DFT results

Within DFT-r2SCAN, a substitutional Mo impurity at the Ca site in sodalite-type tetracalcium trialuminate (1 out of 8) (remark: doubtful) is found to have a maximum site-projected spin moment of 0.885 μ_B.

S8 Ta1 V2 W1 (No. 25) (antiferromagnetic order between adjacent (010) planes) was studied in HSE06+D3(BJ), where its maximum site-projected spin moment equals 1.509 μ_B.

Within DFT-HSE06, Mo2 S1 Se3 (No. 12) (lattice fixed to that of Zr2SSe3) is found to have a maximum site-projected spin moment of 1.918 μ_B.

A substitutional Mn impurity at the Rh site in Co1 Rh1 Ru1 (No. 156) (1 out of 9) was studied in DFT-HSE06, where its maximum site-projected spin moment equals 3.926 μ_B.

Within PBEsol+U, As1 Mn1 Na1 O4 (No. 82) (magnetic ordering: UUD) is found to have a maximum site-projected spin moment of 3.949 μ_B and an energy relative to the ferromagnetically initialized state of -2.404 meV per Mn atom.

Within DFT-HSE06, Mo2CrPdN (P4/mmm) (remark: doubtful) is found to have a maximum site-projected spin moment of 3.040 μ_B.

Mn2SeSO8 (Amm2) was studied in PBEsol0, where its maximum site-projected spin moment equals 4.603 μ_B.

huntite-type TmAl3B4O12 was studied in DFT-PBEsol, where its maximum site-projected spin moment equals 1.825 μ_B.

F6 K1 Mn1 Rb2 (No. 87) was studied in r2SCAN-L, where its maximum site-projected spin moment equals 3.640 μ_B.

The (11-20) facet of Cs1 F6 Re1 (No. 148) (12.1 Å thick film) was studied in DFT-PBEsol, where its maximum site-projected spin moment equals 1.131 μ_B.

Within DFT (LDA), ferric arsenate (FeAsO4) (No. 2) is found to have a maximum site-projected spin moment of 4.048 μ_B. In experiments on FeAsO4 (P21/c), the ordered moment is 4.01 μB (for Fe, 4.2 K, time-of-flight neutron powder diffraction).

thortveitite-type manganese pyroarsenate was studied in TASK (remark: not the ground state), where its maximum site-projected spin moment equals 4.643 μ_B.